[r²SCAN+DMFT at 600 K with a fixed double counting] cubic tricobalt tetraselenide, double counting: fixed, bands: r2scan, kelvin: 600: magnetic ions' share of the states at the poorer edge of the gap by DMFT, taken as 0 if there is no gap or a wide band sets it = 0.00 %
[r²SCAN+rVV10] KTlAgBr6 in C2, #5: calculated band gap = 0.41 eV
[DFT-PBEsol] NaMgBiI6 in P312, #149 (remark: without LO-TO splitting): top optical phonon = 208 cm-1
[r²SCAN+rVV10] C8H3BrS3 in P2_1/c, #14: band centre from the valence band top (filled shells, Br 4p) = -3.33 eV
[DFT-r2SCAN] Sc8C3N in R-3m, #166: plasma energy = 2.3 eV, root mean square Fermi speed = 0.30 ×10⁶ m/s, states of both spins at Fermi level = 0.38 per eV per atom, electron phonon coupling lambda = 0.14, transport electron phonon coupling = 0.16, phonon energy below which half of the transport coupling lies = 31 meV
[DFT-r2SCAN] AcCuGa6 in P4/mmm: electrons per atom (filled shells, Ac 6d) = 2.2, band centre from the Fermi level (filled shells, Ac 6d) = -3.35 eV, electrons per atom (filled shells, Ac 5f) = 0.5, band centre from the Fermi level (filled shells, Ac 5f) = -3.20 eV, electrons per atom (filled shells, Cu 3d) = 9.7, band centre from the Fermi level (filled shells, Cu 3d) = -3.76 eV
[DFT-r2SCAN] Ta5Pt in C2/m, #12, under biaxial strain of +0.75% in the (100) plane: lowest optical phonon at the zone centre (negative if imaginary) = 97.78 cm⁻¹
[r²SCAN + SOC] HfVGa in Imma, #74: spin magnetisation = 0.06 T
[DFT-r2SCAN] Ba3SrCl4F4 in P4mm, #99: electrons per atom (filled shells, Ba 5p) = 6.0, band centre from the valence band top (filled shells, Ba 5p) = -9.69 eV, electrons per atom (filled shells, Cl 3p) = 5.8, band centre from the valence band top (filled shells, Cl 3p) = -0.70 eV, electrons per atom (filled shells, F 2p) = 5.8, band centre from the valence band top (filled shells, F 2p) = -2.23 eV
[r²SCAN + SOC] In2AlP3 in I-4m2, #119, holes: highest power factor over relaxation time (with a coefficient of at least 100 microvolt per K, 300 K) = 9.0 ×10¹⁰ W/(m K² s), highest power factor over relaxation time (with a coefficient of at least 100 microvolt per K, 600 K) = 37 ×10¹⁰ W/(m K² s)
[r²SCAN+rVV10] In3NP2 in I-4m2, #119: calculated gap between filled and empty levels = 0.000 eV
[r²SCAN+rVV10] indium(I) iodide in Cmcm, #63: shear modulus = 10.9 GPa, Young's modulus = 27.3 GPa, Poisson ratio = 0.26, density = 5.58 g/cm³, hydrostatic bulk modulus = 18.8 GPa, universal anisotropy index = 1.4; vs experiment: density 5310 kg/m³
[r²SCAN+rVV10] CsAgUTe3 in Cmcm, #63: band centre from the valence band top (filled shells, U 5f) = -0.50 eV, electrons per atom (filled shells, Te 5s) = 1.7, band centre from the valence band top (filled shells, Te 5s) = -10.52 eV, electrons per atom (filled shells, Te 5p) = 4.6, band centre from the valence band top (filled shells, Te 5p) = -1.90 eV
[DFT-HSE06] CaY3Pt8 in P3m1, Cu substituting for Pt (site 2 of 4), 1 in 24: density of states within about 0.4 eV of the Fermi level = 0.433 states/eV per atom
[r²SCAN-L] AlB2-type TiB2 in P6/mmm: volume = 8.5 Å³/atom; vs experiment: volume 8.55 Å³/atom (diffraction)
[r²SCAN + SOC] Mo2Co in I4/mcm: orbital moments (spins along c, Co) = 0.048 μB, orbital moments (spins along a, Co) = 0.041 μB
[r²SCAN+D3(BJ)] selenium in R-3m, #166, external pressure of 1.5 GPa: volume = 24.6 Å³/atom; vs experiment: Se (P21/c) at ambient pressure: volume 30.13 Å³/atom (diffraction)
[DFT-r2SCAN] Fe5Rh2Pd2 in C2/m: nearest neighbours (Fe–Fe) = 2.49 Å, nearest neighbours (Fe–Rh) = 2.50 Å, nearest neighbours (Fe–Pd) = 2.53 Å
[r²SCAN+rVV10] Fd-3m C(100) on I-42m Cu2ZnGeSe4(001): shortest distance across = 1.91 Å
[DFT-r2SCAN] GdZrAu2Ga2 in P-6m2, #187: unscreened plasma energy of free electrons = 3.84 eV, least unscreened plasma energy over polarisations = 3.65 eV, lowest plasmon = 13.31 eV, sunlight absorbed by an opaque piece = 48 %, daylight through a 10 nm film = 24 %, width of hyperbolic range = 0.00 eV
[r²SCAN+rVV10] Fr4ZnP2 in R-3m, #166: volume = 43.7 Å³/atom
[HSE06 + SOC] interface of Al0.8125Ga0.1875As0.1875Sb0.8125 with InAs (substrate: GaSb(001)): electron barrier from the first layer into the second = -1.292 eV, hole barrier from the first layer into the second = 0.191 eV, calculated first layer's gap = 1.363 eV, calculated second layer's gap = 0.263 eV
[r²SCAN+rVV10] Cu2Te2Se5 in C2/m (remark: has imaginary modes; without LO-TO splitting): top optical phonon = 221 cm-1
[DFT-r2SCAN] Mo2FeNi3 in P6_3/mmc, #194: field gradient Vzz (Mo) = -3.68 ×10²¹ V/m², field gradient's asymmetry (Mo) = 0.00, quadrupole coupling size (Mo) = 1.96 MHz, highest NQR line (Mo) = 0.588 MHz, field gradient Vzz (Fe) = -1.88 ×10²¹ V/m², field gradient's asymmetry (Fe) = 0.00